DFT results

crystal  space group  system  functional  remark  result  experiment
IrReSi3  Pbcn  -  r2SCAN meta-GGA  -  bulk modulus B0 235 GPa  -
Sc2Y2O  P4/mmm  (110) surface, terminated by 2 Y over Sc2O  r2SCAN meta-GGA  -  work function 2.97 eV  -
cryolite-type VNa3F6  -  (001) surface, terminated by Na over F, from the bulk band edges  HSE06 hybrid DFT  -  surface ionization potential 5.53 eV  -
WMgSrBaO6  F-43m  p-type transport  HSE06 + spin-orbit coupling  -  900 K Seebeck coefficient when doped to 1e+18 carriers per cubic centimeter 847 uV/K; 900 K Seebeck coefficient when doped to 1e+19 carriers per cubic centimeter 649 uV/K; 900 K Seebeck coefficient when doped to 1e+20 carriers per cubic centimeter 451 uV/K; 900 K Seebeck coefficient when doped to 1e+21 carriers per cubic centimeter 253 uV/K  -
C15H13NO2  P-1  -  r2SCAN+rVV10  -  hole mass mh at 24 degrees from [111] 2.8 mₑ; hole mass mh at 21 degrees from [1−1−1] 4.5 mₑ  -
RaHgF5  Immm  -  r2SCAN meta-GGA  -  Vzz(Ra) -32.2 ×10²¹ V/m²; asymmetry parameter η of the Ra EFG tensor 0.68  -
GaZr3C4  Pm-3m  -  r2SCAN meta-GGA  -  volume 12.7 Å³/atom  -
V3Nb3B4  Amm2  -  r2SCAN meta-GGA  -  C11 470 GPa; C12 142 GPa; C13 140 GPa; C22 504 GPa; C23 147 GPa; C33 479 GPa  -
hexagonal Mg(10-10) on orthorhombic SrCaSn(100)  -  -  r2SCAN+rVV10  -  shortest interfacial contact distance 3.15 Å; potential step due to the interface dipole 1.66 eV  -
GaAuSiF6  P3  -  r2SCAN meta-GGA  -  formation energy -2.69 eV atom⁻¹  -
KCN4HO5  Cc  -  r2SCAN meta-GGA  -  conduction-band density-of-states effective mass 7.5 mₑ; NC (300 K) 5.2e+20 cm^-3; splitting between the lowest and second-lowest conduction bands 0.00 eV; effective mass of a hole (m*h) 10 mₑ; hole DOS effective mass 10 mₑ; VB effective density of states at 300 K 8.3e+20 cm^-3  -
La3Ba4F17  P1  self-trapped hole (STH)  r2SCAN meta-GGA  -  polaron binding energy 1.97 eV; Et − Ev 4.54 eV; structural distortion energy ΔE_dist 2.57 eV  -
SnGeF6  Fm-3m  -  r2SCAN meta-GGA  -  energy above hull (E_hull) 51 meV per atom; cohesive energy Ec 4.08 eV atom⁻¹; density 3.45 g/cm^3; formation energy per atom including spin-orbit coupling -2.527 eV atom⁻¹  -
MgAs2Te2Se2  R-3m  -  AMSET without the carriers' screening of phonons (r2SCAN's bands fitted to HSE06's, with spin-orbit coupling)  -  electron mobility at 300 K (AMSET) 260 cm2/V·s; n-type PF_max at 300 K calculated with AMSET 3.4 μW/(cm K²); S (AMSET, ne = 10¹⁹ cm⁻³, T = 300 K) -107 uV/K; maximum figure of merit zT under electron doping at 300 K using an assumed lattice thermal conductivity 0.10; electron mobility μe at 300 K along the second-highest-mobility axis (AMSET) 389 cm2/V·s; electron POP scattering rate at 300 K (undoped crystal) 29.3 per ps  -
oP10-CrB4  -  -  r2SCAN meta-GGA  -  bulk modulus B0 282 GPa  bulk modulus = 230 GPa (powder, high-pressure X-ray diffraction)
Cr2PbK2O8  R-3m  p-type transport  r2SCAN + spin-orbit coupling  The holes are so heavy that they may hop rather than move in bands, which the calculation assumes  300 K Seebeck coefficient when doped to 1e+18 carriers per cubic centimeter 789 uV/K; 300 K Seebeck coefficient when doped to 1e+19 carriers per cubic centimeter 590 uV/K; 300 K Seebeck coefficient when doped to 1e+20 carriers per cubic centimeter 392 uV/K; 300 K Seebeck coefficient when doped to 1e+21 carriers per cubic centimeter 191 uV/K  -